Computed values

When Bi2Te3 (R-3m) is measured, the volume is 33.95 Å³/atom (diffraction).
Task: estimate the rev-vdW-DF2 result for bismuth telluride (space group R3m).
Answer: volume 35.1 Å^3/atom